DFT results

Experimentally, VRu (Pm-3m) has a volume of 13.37 Å³/atom (diffraction). r2SCAN gives B2 VRu a volume at 300 K of 13.56 Å³/atom, a density at 300 K of 9.31 g/cm³, a static bulk modulus of 249 GPa, a bulk modulus at 0 K of 246 GPa, a bulk modulus at 300 K of 241 GPa and a heat capacity at constant pressure at 300 K of 48.8 J/(mol K).
r2SCAN predicts that VRh4Pt3 (I4/mmm, #139) has an energy above hull of 17 meV/atom, a cohesive energy of 5.73 eV/atom, a states at Fermi level of 0.68 per eV per atom, an unenhanced Sommerfeld coefficient of 12.80 mJ/(mol K²), a density of 15.37 g/cm³ and a formation energy with spin-orbit coupling of -0.296 eV/atom.
r2SCAN gives La2PdZn4Ge3 (P-4m2, #115) an energy above hull of 51 meV/atom, a cohesive energy of 3.55 eV/atom, a states at Fermi level of 0.37 per eV per atom, an unenhanced Sommerfeld coefficient of 8.8 mJ/(mol K²) and a density of 7.39 g/cm³.
PBEsol+DMFT gives VZrCN (R-3m, #166) an electronic heat capacity coefficient γ of 5.912 mJ/(mol K²).
r2SCAN gives Cu2NiS3 (Cc) an energy above hull of 22 meV/atom, a cohesive energy of 3.89 eV/atom, a states at Fermi level of 0.63 per eV per atom, an unenhanced Sommerfeld coefficient of 8.94 mJ/(mol K²) and a density of 4.61 g/cm³.
r²SCAN+rVV10 gives amorphous Si71Ba29 oxide (remark: a learned potential made the glass) a vibrational entropy at 300 K of 2.23 k_B per atom and a zero-point energy of 90.1 meV/atom.
r2SCAN gives YRh2Bi (P4/mmm, #123) an energy above hull of 104 meV/atom, a cohesive energy of 4.88 eV/atom, a states at Fermi level of 0.61 per eV per atom, an unenhanced Sommerfeld coefficient of 5.80 mJ/(mol K²), a density of 10.83 g/cm³ and a formation energy with spin-orbit coupling of -0.507 eV/atom.
r2SCAN gives BaNi3Sn2 (P63/mmc, #194) an energy above hull of 77 meV/atom, a cohesive energy of 4.05 eV/atom, a states at Fermi level of 0.62 per eV per atom, an unenhanced Sommerfeld coefficient of 8.70 mJ/(mol K²), a density of 7.34 g/cm³ and a formation energy with spin-orbit coupling of -0.295 eV/atom.
PBEsol+DMFT gives Mn4GaC2As (P-6m2) (at 3 GPa) an electronic heat capacity coefficient γ of 147.84 mJ/(mol K²).
r2SCAN gives ZrFeAl2 (P21/m, #11) an energy above hull of 86 meV/atom, a cohesive energy of 4.76 eV/atom, a states at Fermi level of 0.33 per eV per atom, an unenhanced Sommerfeld coefficient of 3.16 mJ/(mol K²) and a density of 5.14 g/cm³.
PBEsol+DMFT predicts that Ni3Si (Pm-3m) (+3.6% shear strain between [110] and [001]) has an electronic heat capacity coefficient γ of 7.124 mJ/(mol K²).
r²SCAN+U gives Ra3TiNb2O9 (C2/m, #12) an energy above hull of 0.0 meV/atom, a states at Fermi level of 0.23 per eV per atom, an unenhanced Sommerfeld coefficient of 8.1 mJ/(mol K²), a density of 8.27 g/cm³ and a formation energy with spin-orbit coupling of -3.178 eV/atom.